DFT results

When GdPd₂In (Immm, no. 71) is calculated with HSE, the computed E_gap is 0.00 eV.

We ran r²SCAN on W2AgRh (Pmm2) (on the lattice of W2IrRh) and found that its computed E_gap is 0.00 eV.

When C₇H₁₅NO₅ (P2₁, no. 4) is calculated with HSE, the computed E_gap is 6.71 eV.

When Rb₄PtSi₂O₇ (P-1, no. 2) is calculated with HSE, the computed E_gap is 4.27 eV.

We ran HSE on Sc₃GaO₆ (R-3, no. 148) and found that its computed E_gap is 6.26 eV.

When Cs₂NaFeCl₆ double perovskite (Fm-3m, no. 225) is calculated with GGA-PBEsol, the computed E_gap is 0.66 eV. Experiment gives it a band gap of 2.48 eV (cubic ordered double perovskite, single crystal, 90 K, optical absorption).

When AgZn₂AlS₄ (I-42m, no. 121) is calculated with DD-r²SCANH, the computed E_gap is 3.65 eV.

When La₅YAu₄Zn₂ (I4mm, no. 107) is calculated with TASK, the computed E_gap is 0.00 eV.

We ran r²SCAN on HoPtAl (Pnma, no. 62) (remark: 4f levels left out) and found that its computed E_gap is 0.00 eV.

We ran MS0 on VRu₂Ga (Fm-3m, no. 225) and found that its computed E_gap is 0.00 eV.

We ran HSE on Tl₂Cu₂TiSe₄ (C2/m, no. 12) (remark: doubtful) and found that its computed E_gap is 0.39 eV.

When NbW2MoS8 (P3m1) (+1.2% uniaxial strain along [1-100]) is calculated with HSE, the computed E_gap is 0.00 eV.